Computed values

Within r2SCAN+rVV10, R$\bar{3}$m AgScO$_{2}$(0001) on I$\bar{4}$2d CuInSe$_{2}$(101) is found to have an ideal work of separation (W$_{sep}$) of 1.31 J/m², a shortest distance across the interface of 2.12 Å and a potential step due to the interface dipole of -1.84 eV. the (01$\bar{1}$2) MnPtF$_{6}$ surface (R$\bar{3}$, No. 148) (F-terminated, with 2 F beneath) was studied in r2SCAN+U, where its outward displacement of the outermost F atoms relative to the slab centre equals 0.02 Å. Within r²SCAN, HfNiIrGa (F$\bar{4}$3m, No. 216) is found to have a Hf 5d orbital occupancy per atom of 3.1, a mean energy of the filled hafnium 5d states measured from the Fermi level of -3.53 eV, a Ni 3d orbital occupancy per atom of 8.8, a mean energy of the filled nickel 3d states measured from the Fermi level of -2.54 eV, an Ir 5d orbital occupancy per atom of 8.0 and a mean energy of the filled iridium 5d states measured from the Fermi level of -3.52 eV. MnGaGe (P4/nmm, No. 129) was studied in PBEsol+DMFT, where its highest long-lived on-site d-electron moment in the paramagnetic (PM) phase equals 2.466 Bohr magnetons and its maximum short-time (τ = 0) d-shell moment equals 2.939 Bohr magnetons. Within r²SCAN, Sm$_{2}$Fe$_{3}$Si$_{5}$ (P4/mnc, No. 128) is found to have a shortest Fe–Si bond length of 2.33 Å and a shortest Sm–Si bond length of 2.80 Å. Within HSE, CaBiO$_{2}$Cl (P2$_{1}$/m, No. 11) is found to have a calculated lowest direct bandgap of 5.019 eV. Within r2SCAN+rVV10, P4$_{1}$2$_{1}$2 SiO$_{2}$(100) on F$\bar{4}$3m AlSb(110) is found to have a shortest distance across the interface of 1.72 Å. Within GGA-PBEsol, PtNi$_{7}$ (P$\bar{6}$m2, No. 187) (+0.5% uniaxial strain along [11-20]) is found to have a total magnetic moment per atom of 0.60 μB/atom. BaZn$_{2}$O$_{3}$ (Immm, No. 71) was studied in WC, where its V/N equals 13.1 A^3/atom. Within r²SCAN, Cu2BeSnSe4 (I-4) (at 300 K) is found to have a frequency at 50% cumulative lattice thermal conductivity of 35 1/cm and a frequency at 90% cumulative lattice thermal conductivity of 61 1/cm. Within HSE, Zn$_{2}$GaMg (Pmma, No. 51) (-1% uniaxial strain along [001]) is found to have a D(E) averaged from about 0.2 eV below to about 0.2 eV above E$_{F}$ of 0.274 states/eV per atom, an E$_{strain}$ of 0.624 meV/atom and a tension-positive uniaxial stress of -0.928 GPa. DyRhZn (Pnma, No. 62) was studied in r²SCAN, where its electric field gradient V$_{zz}$ at Rh equals -7.98 ×10²¹ V/m², its Rh-site field-gradient asymmetry parameter equals 0.76, its electric field gradient V$_{zz}$ at Zn equals -2.41 ×10²¹ V/m², its Zn-site field-gradient asymmetry parameter equals 0.32, its unsigned quadrupole coupling constant (QCC) of Zn equals 7.12 MHz and its frequency of the uppermost Zn NQR line equals 2.10 MHz. $\mathrm{Bi_{Te}}$ (next to 1 Cd and 5 Pb) in Pb$_{5}$CdSe$_{3}$Te$_{3}$ (P1, No. 1) (1 in 6) was studied in DFT-LDA (remark: doubtful: it includes the strain energy of another functional's geometry), where its substitution energy equals 1.45 eV. Ba$_{3}$Te$_{2}$O$_{9}$ (R$\bar{3}$c, No. 167) was studied in r2SCAN shifted to the HSE06 gap, where its n(0) equals 1.89, its high-frequency dielectric constant equals 3.56, its real part of the complex refractive index at 589 nm equals 1.92, its optical anisotropy Δn in the long-wavelength limit equals 0.026, its Δn at 589 nm equals 0.026 and its Abbe number (ν$_{d}$) equals 43. In$_{6}$Se$_{7}$ (P2$_{1}$/m, No. 11) was studied in r2SCAN+rVV10 with HSE06 band edges, where its p-type doping limit above the VBM equals -0.29 eV and its n-type doping limit below the CBM equals 0.27 eV. Within HSE, the (001) MoSi$_{2}$ surface (Pnma, No. 62) (4.2 Å film) (remark: doubtful: it includes the strain energy of another functional's geometry) is found to have a specific surface energy of 2.83 J/m². As measured, unstrained Au (Fm-3m) has a band gap of 0 eV (a metal, no gap). Within r²SCAN, Au (+3% biaxial strain in the (111) plane) is found to have a calculated electronic band gap of 0.00 eV. Ca$_{2}$CuRh$_{3}$O$_{8}$ (Cm, No. 8) was studied in r2SCAN+U, where its electric field gradient V$_{zz}$ at Cu equals -4.89 ×10²¹ V/m², its Cu-site field-gradient asymmetry parameter equals 0.61, its unsigned quadrupole coupling constant (QCC) of Cu equals 26.0 MHz and its frequency of the uppermost Cu NQR line equals 13.8 MHz. Within HSE, Zr2TiAu (P4/mmm) is found to have a D(E) averaged from about 0.2 eV below to about 0.2 eV above E$_{F}$ of 0.629 states/eV per atom, a ⟨v$_{F}$⟩ of 2.995 10⁵ m/s, a modulus of rigidity (Hill average) of 55.84 GPa, a Hill-averaged Young's modulus of 145.3 GPa, an elastic stiffness coefficient c$_{11}$ of 189.8 GPa and an elastic stiffness coefficient c$_{12}$ of 66.68 GPa. Within GGA-PBEsol, IrPtCo$_{6}$Si$_{4}$ (Pm, No. 6) is found to have a V/N of 11.3 A^3/atom. Within r2SCAN+rVV10, Cs$_{2}$Cu$_{2}$Sb$_{2}$Se$_{5}$ (P$\bar{1}$, No. 2) is found to have a formation energy relative to the convex hull of 6 meV/atom, a crystal binding energy relative to isolated atoms of 3.29 eV atom⁻¹, a density of 5.16 g/cm^3 and a formation enthalpy with spin-orbit coupling of -0.654 eV atom⁻¹. Negative charge carriers (e⁻) in DyAsS (Pnma, No. 62) was studied in HSE, where its peak relaxation-time-normalized power factor at 300 K equals 27 ×10¹⁰ W/(m K² s), its peak relaxation-time-normalized power factor at 600 K equals 57 ×10¹⁰ W/(m K² s) and its peak relaxation-time-normalized power factor at 900 K equals 83 ×10¹⁰ W/(m K² s). Within GGA-PBEsol, Sc$_{2}$MnAgC (P4/mmm, No. 123) (remark: not the ground state) is found to have a V/N of 15.3 A^3/atom. Within DD-r2SCANH with spin-orbit coupling, InGa3Se4 (P63mc) is found to have a minimum direct energy gap less the fundamental gap with the dielectric-dependent hybrid DD-r²SCANH of 0.00 eV. YAuAl$_{3}$ (I4mm, No. 107) was studied in r²SCAN, where its incompressibility equals 99 GPa. Within r²SCAN, Tb$_{5}$Sb$_{4}$Te (Immm, No. 71) is found to have an incompressibility of 65 GPa. ScNiIrSi$_{2}$ (I$\bar{4}$m2, No. 119) was studied in r²SCAN, where its unsigned quadrupole coupling constant (QCC) of Ni equals 2.01 MHz, its frequency of the uppermost Ni NQR line equals 1.01 MHz and its electric field gradient V$_{zz}$ at Si equals 1.22 ×10²¹ V/m². LiMgLaPd2 (I-4m2) (-0.8% uniaxial strain along [100]) was studied in vdW-DF-cx, where its V/N equals 20.1 A^3/atom. the (100) ordered In$_{0.25}$Ga$_{0.75}$As surface (P$\bar{4}$3m, No. 215) (terminated by a half layer of Ga, with 2 As beneath) was studied in r2SCAN+rVV10, where its scalar surface stress ½ Tr f (positive if tensile) equals 0.1 N/m. Within r²SCAN, LaAg$_{4}$ZnAl$_{2}$ (R$\bar{3}$m, No. 166) is found to have an Im ε$_{inter}$ at ħω = 0.5 eV of 78, an Im ε$_{inter}$ at ħω = 0.75 eV of 67, an Im ε$_{inter}$ at ħω = 1 eV of 43, an Im ε$_{inter}$ at ħω = 1.25 eV of 32, an Im ε$_{inter}$ at ħω = 1.5 eV of 18 and an Im ε$_{inter}$ at ħω = 2 eV of 13. Li$_{2}$SrSiO$_{4}$ (P3$_{1}$21, No. 152) was studied in r²SCAN, where its conduction-band effective mass equals 0.67 m0. Within r²SCAN, La$_{2}$NbIr$_{4}$Ge$_{3}$ (P$\bar{4}$m2, No. 115) is found to have an electric field gradient V$_{zz}$ at La of 6.29 ×10²¹ V/m², an unsigned quadrupole coupling constant (QCC) of La of 31.3 MHz, a frequency of the uppermost La NQR line of 6.69 MHz, an electric field gradient V$_{zz}$ at Nb of 3.29 ×10²¹ V/m² and a Nb-site field-gradient asymmetry parameter of 0.00.